First-principles data

crystal	space group	case	method	remark	result	experimental value
Sc6MoBi2	P-62m	-	DFT-r2SCAN	-	B0 70 GPa	-
Fe7(HPO4)4(PO4)2	P-1	-	DFT-HSE06	-	highest Fe on-site moment magnitude within atom-centered spheres 3.54 μ_B	-
Ir₆Sn₅B₂	P-62m, No. 189	-	r2SCAN with spin–orbit coupling	The undoped crystal's own electrons and holes change the coefficient by 10 μV/K or more up to 10²¹ per cm³ at 300 K, up to 10²¹ at 600 K and up to 10²¹ at 900 K, and the second set's often at heavier doping and lower temperature too. Those values, of which some even have their sign reversed, hang on the overlap, and on giving electrons and holes the same relaxation time. r2SCAN can close a real gap. HSE06 gives these bands no gap	intrinsic σ/τ at 300 K 170 ×10¹⁸ per Ω m s; intrinsic σ/τ at 600 K 170 ×10¹⁸ per Ω m s; intrinsic σ/τ at 900 K 180 ×10¹⁸ per Ω m s	-
FrNaF2	P4/nmm	-	DFT-HSE06	-	calculated minimum direct energy gap 7.15 eV; calculated band gap in the presence of spin-orbit coupling 6.62 eV; calculated minimum direct band gap with spin-orbit coupling 6.78 eV	-
C7H6ClNO5	P-1	-	r2SCAN with spin–orbit coupling	-	SOC-corrected r2SCAN band gap 2.36 eV	-
Ge3N4	I-43d	(310) surface, ending in Ge over 2 Ge, from the bulk band edges	DFT-r2SCAN	-	E_vac − E_VBM 5.8 eV	-
ScAsTe	P4/nmm, No. 129	-	DFT-r2SCAN	-	D(EF) with spin-orbit interaction 0.32 per eV per atom	-
Ca₂ZnSn	Fm-3m, No. 225	119Sn Mössbauer effect	DFT-r2SCAN	-	Sn isomer shift δ (vs. CaSnO₃ or SnO₂) 1.97 mm/s; quadrupole splitting (QS) at the Sn site 0.00 mm/s	-
Ba2CePaS6	P21/c	-	r2SCAN+rVV10	-	spontaneous magnetization 0.041 T	-
Sr₂CuF₈	P-1, No. 2	-	r2SCAN shifted to the HSE06 gap	-	lowest photon energy with direct absorption coefficient α_dir ≥ 1 μm⁻¹ 3.06 eV; calculated blueshift of the absorption onset from the bandgap 0.13 eV; lowest photon energy with direct absorption coefficient α_dir ≥ 10 μm⁻¹ 3.39 eV; absorption coefficient at 589 nm from direct transitions 0.00 per μm; ideal solar cell efficiency for a 0.5 μm thick absorber with direct absorption only 3.8 %	-
Sb2TeS2	R-3m	electrons	HSE06 with spin–orbit coupling	-	thermopower S with 1e+18 carriers/cm³ at 900 K -580 μV/K; thermopower S with 1e+19 carriers/cm³ at 900 K -456 μV/K; thermopower S with 1e+20 carriers/cm³ at 900 K -267 μV/K; thermopower S with 1e+21 carriers/cm³ at 900 K -124 μV/K	-
GaBNP	P3m1, No. 156	pressure: 8 GPa	DFT-r2SCAN	-	lowest zone-center optical phonon frequency (negative if imaginary) 168.4 cm^-1; Tr(κL)/3 at 300 K 181.8 W m⁻¹ K⁻¹; 300 K lattice thermal conductivity (LTC) transverse to the c axis 212.4 W m⁻¹ K⁻¹; c-axis component of the lattice thermal conductivity tensor at 300 K 120.5 W m⁻¹ K⁻¹; isotopically pure lattice thermal conductivity κ_pure at 300 K, averaged over x, y and z 197.6 W m⁻¹ K⁻¹	-
Pt₅AlP	P4/mmm, No. 123	electron carriers	r2SCAN with spin–orbit coupling	The undoped crystal's own electrons and holes change the coefficient by 10 μV/K or more up to 10²¹ per cm³ at 300 K, up to 10²¹ at 600 K and up to 10²¹ at 900 K, and the second set's often at heavier doping and lower temperature too. Those values hang on the overlap, and on giving electrons and holes the same relaxation time. r2SCAN can close a real gap. HSE06 gives these bands no gap	thermopower S with 1e+18 carriers/cm³ at 300 K -2 μV/K; thermopower S with 1e+19 carriers/cm³ at 300 K -2 μV/K; thermopower S with 1e+20 carriers/cm³ at 300 K -2 μV/K; thermopower S with 1e+21 carriers/cm³ at 300 K -6 μV/K	-
C₉H₉FN₂O	P-1, No. 2	-	r2SCAN+rVV10	-	average partial charge on carbon by Bader partitioning 0.29 e; average partial charge on hydrogen by Bader partitioning 0.12 e; average partial charge on oxygen by Bader partitioning -1.24 e; average partial charge on nitrogen by Bader partitioning -0.85 e; average partial charge on fluorine by Bader partitioning -0.70 e	-
Ga₄As₂O₉	Cccm, No. 66	-	DFT-HSE06	-	calculated band gap Eg 4.0 eV	-
LiZnN	F-43m	-	DFT-r2SCAN	-	B0 129 GPa	-
TmCu₄Al₈	I4/mmm, No. 139	-	DFT-r2SCAN	-	N_5d(EF) of Tm in states/(eV·Tm atom) 0.55; N_3d(EF) of Cu in states/(eV·Cu atom) 0.070; N_3p(EF) of Al in states/(eV·Al atom) 0.18	-
C₄H₁₂O₆P₂	P-1, No. 2	-	r2SCAN+rVV10	-	V/N 9 A^3/atom	volume = 9.49 Å³/atom (297 K, diffraction)
BaSi(BO₃)₂	R-3, No. 148	-	DFT-HSE06	-	calculated minimum direct energy gap 6.75 eV	-
RbFeF₄	Pmmn, No. 59	-	r2SCAN+U	-	calculated minimum direct energy gap 3.56 eV	-
Ca3PtAl3Ge2	P-62m	-	DFT-r2SCAN	-	N_3d(EF) of Ca in states/(eV·Ca atom) 0.24; N_5d(EF) of Pt in states/(eV·Pt atom) 0.089; N_3p(EF) of Al in states/(eV·Al atom) 0.31; N_4s(EF) of Ge in states/(eV·Ge atom) 0.009; N_4p(EF) of Ge in states/(eV·Ge atom) 0.36	-
ReFe₂In	Fm-3m, No. 225	lattice fixed to that of MnFe₂In	PBEsol+SOC	-	net magnetic moment μ 0.5 μB/atom	-
K₂AgCeBr₆	P2₁/c, No. 14	-	r2SCAN+U	-	average partial charge on potassium by Bader partitioning 0.86 e; average partial charge on silver by Bader partitioning 0.56 e; average partial charge on cerium by Bader partitioning 1.97 e; average partial charge on bromine by Bader partitioning -0.71 e	-
Ti2GeSi3	C2221	-	DFT-r2SCAN	-	critical temperature Tc (Coulomb pseudopotential μ* = 0.10) 0.30 K; critical temperature Tc (Coulomb pseudopotential μ* = 0.16) 0.00 K	-
K₃Mn₂O₈	R-3m, No. 166	(0001) surface, top layer K, then 3 O	DFT-r2SCAN	-	sphere-integrated magnetic moment of the topmost manganese atoms 0.38 μ_B	-
LaSiF	Cmcm	-	DFT-r2SCAN	-	average partial charge on lanthanum by Bader partitioning 1.81 e; average partial charge on silicon by Bader partitioning -0.96 e; average partial charge on fluorine by Bader partitioning -0.84 e	-
La₂Au₄GaSi₃	P-4m2, No. 115	-	DFT-r2SCAN	-	EFG Vzz (La) 5.03 ×10²¹ V/m²; EFG asymmetry parameter η at the La site 0.49; absolute value of eQV_zz/h at the lanthanum nucleus 25.0 MHz; highest NQR transition frequency for La 5.24 MHz; EFG Vzz (Ga) -7.04 ×10²¹ V/m²; EFG asymmetry parameter η at the Ga site 0.00	-
1L-bismuth tellurochloride/1L-platinum dioxide	-	-	r2SCAN+rVV10	-	Eb 12.20 meV/Å²; interlayer distance d 2.887 Å	-
CuNiPt₂O₆	Cmmm, No. 65	-	r2SCAN+U	-	energy above the convex hull 46 meV atom⁻¹; ρ 9.59 g/cm3; SOC-corrected formation energy -0.819 eV/atom	-
TaCr	P6₃/mmc, No. 194	-	DFT-r2SCAN	-	Drude plasma frequency 2.41 eV; r.m.s. Fermi speed 2.37 ×10⁵ m/s; product of electrical resistivity ρ and carrier mean free path λ 21.5 ×10⁻¹⁶ Ω m²; smallest intraband plasma frequency 2.32 eV; ħω_p (max) 2.46 eV; ρ × λ (best axis) 21.5 ×10⁻¹⁶ Ω m²	-
β-SrCN₂	-	pressure: 4 GPa	DFT (LDA)	-	mh* (harmonic average over directions) 0.816 m₀	-
ordered AlP₀.₅As₀.₂₅Sb₀.₂₅	R3m, No. 160	(0001) plane strained biaxially by -1.5%	DFT-PBEsol	-	V/N 23 A^3/atom	-